DFT results

According to r2SCAN+rVV10, Tb2SiCl2 (P-3m1) has a nearest neighbours (Tb–Cl) of 2.81 Å and a nearest neighbours (Tb–Si) of 2.85 Å.

At the r2SCAN+rVV10 level, BaHfSe3 (P63/mmc) (remark: elastically unstable) shows an elastic constant (C11) of 84.3 GPa, an elastic constant (C12) of 30.0 GPa, an elastic constant (C13) of 13.4 GPa, an elastic constant (C33) of 109 GPa and an elastic constant (C44) of -13.0 GPa.

At the BEEF-vdW level, Mg2LaHgP3 (P63/mmc) shows a volume of 24.5 Å³ per atom.

At the optB88-vdW level, LiNi2P2 (I4/mmm) shows a volume of 13.2 Å³ per atom. Experiment gives it a volume of 13.04 Å³/atom (diffraction).

According to r2SCAN + spin-orbit coupling, Mn2N (P42/mnm) has a magnetic anisotropy constant of -0.28 MJ/m³ and a magnetic anisotropy energy of -0.030 meV per magnetic atom.

At the r2SCAN level, DyAl3 (Pm-3m) shows an energy of the cheapest swap of two unlike atoms of 3.60 eV.

According to HSE06, BiTiSbO6 (P312) has a computed band gap of 3.13 eV.

According to r2SCAN, Pb7Hf3O20 (P2/c) has a formation energy of -1.80 eV per atom.

According to r2SCAN, MnCu2Al3 (P4/mmm) has a quadrupole coupling size (Cu) of 4.90 MHz and a highest NQR line (Cu) of 2.45 MHz.

According to r2SCAN shifted to the HSE06 gap, BaZnO2 (P3121) has a refractive index at long wavelengths of 1.90, an electronic permittivity of 3.63, a refractive index at 589 nm of 1.95, a birefringence at long wavelengths of 0.003, a birefringence at 589 nm of 0.003 and a Abbe number of 29.

At the r2SCAN level, B3GaP4 (P3m1) shows a lowest optical phonon at the zone centre (negative if imaginary) of 99.52 cm⁻¹.

According to r2SCAN + spin-orbit coupling, p-type carriers in Mg3Ta2O8 (C2/c) has a Seebeck coefficient at 600 K (doping 1e+18 per cm³) of 809 μV/K, a Seebeck coefficient at 600 K (doping 1e+19 per cm³) of 611 μV/K, a Seebeck coefficient at 600 K (doping 1e+20 per cm³) of 413 μV/K and a Seebeck coefficient at 600 K (doping 1e+21 per cm³) of 218 μV/K.

At the HSE06 level, a barium-on-rubidium substitution (Ba_Rb) in CsRb2MgBr5 (Immm) (1 out of 8) (remark: doubtful: it includes the strain energy of another functional's geometry) shows a substitution energy of 0.69 eV.

At the r2SCAN+rVV10 with HSE06 band edges level, an arsenic-on-sulfur substitution (As_S) in NbS3-I (P-1) (2i site at (0.04, 0.13, 0.84), under the growth conditions most favorable for the defect) shows a formation energy with Fermi level in mid gap of 0.79 eV.

At the r2SCAN+rVV10 shifted to the HSE06 gap level, UP2S6 (P42/m) shows a computed onset above band gap of 0.19 eV, an onset of direct absorption at 10 per μm of 3.77 eV, a direct absorption at 589 nm of 0.00 per μm and an efficiency of an ideal solar cell 0.5 μm thick by direct absorption of 8.1 %.

According to vdW-DF2, Co6PtGe4 (P3m1) has a density of states within about 0.4 eV of the Fermi level of 1.024 states/eV per atom, a spin polarisation near the Fermi level of -36.98 % and a largest spin moment on one atom of 1.370 μB.

According to r2SCAN+rVV10, K3Y2PuSe6 (C2/m) has an electron density of states mass of 13 m_e, an effective density of conduction states at 300 K of 1.2e+21 per cm³, a distance to the next conduction band of its spin of 0.00 eV, a distance to the conduction bottom of the other spin of 0.61 eV, a hole density of states mass of 18 m_e and an effective density of valence states at 300 K of 1.8e+21 per cm³.

According to r2SCAN+U, Na2CoGa2O6 (C2/m) has a magnetic moment of 0.00 μB per atom.

At the r2SCAN level, Sc3CuO6 (P-1) (+3% biaxial strain in the (010) plane, other dimensions held) shows a mean distance to the nearest neighbour of 1.971 Å, a shortest distance from Sc to its first shell of neighbours of 2.075 Å and a longest distance from Sc to its first shell of neighbours of 2.359 Å.

According to HSE06, a tin-on-germanium substitution (Sn_Ge) (site 6 of 7) in Ge7S2Se2Te3 (Cm) (1 out of 28) has a computed widest gap near the Fermi level of 0.595 eV and a computed gap between filled and empty levels of 0.595 eV.

According to r2SCAN, Ca3PdAg2 (P4/mmm) has a mean Bader charge (Ca) of 1.34 e, a mean Bader charge (Pd) of -1.50 e and a mean Bader charge (Ag) of -1.25 e.

At the r2SCAN+rVV10 level, a randomly mixed alloy of In3TeSe3 (R-3m) shows a formation energy of -0.58 eV per atom.

At the HSE06 level, Ba(H2Se)(SeH)2 (Pmc21) shows a computed least direct gap of 4.04 eV and a computed band gap with spin-orbit coupling of 3.95 eV.

At the r2SCAN level, SrTi2O5 (Cmcm) shows a mean Bader basin volume (Sr) of 16.0 Å³, a mean Bader basin volume (Ti) of 7.0 Å³ and a mean Bader basin volume (O) of 13.5 Å³.